NaCl-type strontium sulfide by DFT-r2SCAN → average volume per atom 27.6 A^3/atom [lab value: volume = 27.27 Å³/atom (diffraction)]